Calculated properties

Q: What does r2SCAN give for La₂NHTe in I4̄m2 (at 300 K)?
A: The a-axis lattice thermal conductivity is 6.9 W/mK, the b-axis lattice thermal conductivity is 6.9 W/mK and the lattice part of the thermal conductivity along c is 2.7 W/mK.

Q: What does HSE06 give for a random alloy of GaP₁₋ₓAsₓ (x = 0.509) in F4̄3m?
A: The calculated E_g^SOC is 1.95 eV and the calculated bowing parameter b of the energy gap is 0.15 eV.

Task: estimate the r2SCAN+rVV10 result for CoPt(100) grown on SbI₃(011̄2).
Answer: shortest interatomic distance across the interface 2.61 Å and interface dipole -0.0353 eV

Task: estimate the r2SCAN+rVV10 result for C₈H₁₈Cl₂Cu₂S₂ in P2₁/c.
Answer: elastic stiffness constant C44 14.7 GPa, elastic stiffness constant C55 15.5 GPa, elastic stiffness constant C66 12.6 GPa, elastic stiffness constant C15 -0.5 GPa, elastic stiffness constant C25 8.3 GPa and elastic stiffness constant C35 -2.9 GPa

Task: estimate the r2SCAN+rVV10 result for 6R-CaSi2 in R-3m.
Answer: calculated density 2.46 g/cm3, ΔE vs. competing phases -16 meV atom⁻¹, E_coh 4.39 eV/atom and total density of states (TDOS) at E_F 0.15 per eV per atom
As measured, it has a density of 2.5 g/cm³ (C12).

Q: What does HSE06+D3(BJ) give for ordered Zr₀.₆Hf₀.₄S₁.₄Se₀.₆ in P3m1?
A: The calculated E_g^dir is 1.456 eV.

Task: estimate the LDA result for K₂CaH₃F in Immm (+1% biaxial strain in the (001) plane).
Answer: atomic volume 17.7 Å3/atom

Q: What does SevenNet-0 (machine-learned potential) give for rutile-type CaBr₂?
A: The atomic volume is 34.7 Å3/atom.
Experiment gives CaBr2 (Pnnm) a volume of 32.74 Å³/atom (diffraction).

Task: estimate the r2SCAN result for YAg₂Zn₃(101̄1) in P6/mmm (terminated by a half-occupied layer of Ag, with YZn₂ beneath).
Answer: work function 3.87 eV

Q: What does r2SCAN give for GaAl₂N₃ in P6₃mc (at 4 GPa)?
A: The frequency of the lowest Γ-point optical mode (negative values denote imaginary frequencies) is 83.24 cm⁻¹, the Tr(κ_L)/3 at room temperature is 178.3 W/mK, the κ_ph(300 K) perpendicular to the c axis is 214.9 W/mK, the c-axis κ_lat at room temperature is 105.1 W/mK and the mean phonon thermal conductivity κ_ph at room temperature, excluding phonon-isotope scattering is 188.1 W/mK.

Task: estimate the HSE06 result for HgGa4As4S in R3m.
Answer: calculated E_g^dir 1.08 eV, calculated E_g^SOC 0.97 eV and calculated direct band gap with SOC 0.97 eV

Q: What does r2SCAN+U give for Sr2YMn3O8 in P4/mmm (at 300 K) (remark: metallic, and in good metals electrons carry most of the heat; the lattice part leaves out scattering by electrons, so may be too high)?
A: The lattice thermal conductivity κ_L is 4.6 W/mK, the k_L (no isotope scattering) is 4.6 W/mK, the lattice thermal conductivity of a polycrystal with 100 nm grains is 3.8 W/mK, the lattice contribution to the thermal diffusivity is 1.6 mm²/s, the C_V is 2.81 MJ/(m³ K) and the anharmonic phonon line width in % of frequency (heat-capacity-weighted average) is 3.8.

Task: estimate the PBEsol result for Zn3CdS4 in Pm-3m.
Answer: atomic volume 17.0 Å3/atom

Task: estimate the r2SCAN+rVV10 result for BiCuSnTe3 in P21/m.
Answer: atomic volume 30.6 Å3/atom

Q: What does r2SCAN give for Zr₄CuAs in P4/mcc?
A: The minimum As–As interatomic distance is 2.73 Å, the minimum Cu–Cu interatomic distance is 2.73 Å and the nearest-neighbour bond length d(Zr–Cu) is 2.81 Å.

Q: What does HSE06 give for I-42d MgGeAs2(110) on I-42d CdSiAs2(110), fit 2 (remark: this method missed its lab check)?
A: The valence band offset (MgGeAs₂ relative to CdSiAs₂) is -0.05 eV and the conduction band offset (MgGeAs₂ relative to CdSiAs₂) is 0.02 eV.

Task: estimate the r2SCAN result for Ba2Pd5Zn12 in R-3m.
Answer: hyperbolic spectral bandwidth Δ(ħω) 0.00 eV and mean ε2 over 800–2500 nm (interband only, no Drude term) 51

Q: What does rVV10 give for CuZnBi in Cmcm?
A: The frequency of the lowest Γ-point optical mode (negative values denote imaginary frequencies) is 35.62 cm⁻¹.

Task: estimate the r2SCAN result for C15 HfW2 in Fd-3m.
Answer: atomic volume 18.2 Å3/atom
In the lab, HfW2 (Fd-3m) shows a volume of 18.16 Å³/atom (diffraction).

Task: estimate the r2SCAN result for SrY₂MnN₄ in Cmcm.
Answer: V_zz(Sr) 5.03 ×10²¹ V/m², electric field gradient asymmetry η at the strontium nucleus 0.29, Sr quadrupolar coupling constant C_Q (absolute value) 37.1 MHz, highest pure quadrupole resonance frequency of strontium 6.14 MHz, V_zz(Y) 2.68 ×10²¹ V/m² and electric field gradient asymmetry η at the yttrium nucleus 0.58

Q: What does r2SCAN+rVV10 give for C₁₉H₁₆N₂O₄ in P1?
A: The N 2p electron count per atom (filled states) is 3.6 and the VBM-referenced center of mass of the occupied N 2p partial DOS is -4.49 eV.

Q: What does r2SCAN give for RhPt₂ in Cmcm?
A: The free-carrier plasma energy without interband screening is 7.52 eV, the minimum Drude plasma frequency over polarization directions is 7.09 eV, the plasmonic FOM (−Re ε/Im ε) at 633 nm is 0.90, the total solar absorptance of an opaque surface is 21 %, the T_lum (film thickness 10 nm) is 14 % and the hyperbolic spectral bandwidth Δ(ħω) is 0.00 eV.

Q: What does HSE06 give for the (110) surface of rock-salt MgS in Fm-3m (ending in MgS over MgS, from the bulk band edges)?
A: The conduction band minimum below the vacuum level is 2.26 eV.

Task: estimate the HSE06 result for Ac₂Si₃O₉ in I23.
Answer: calculated energy band gap 3.09 eV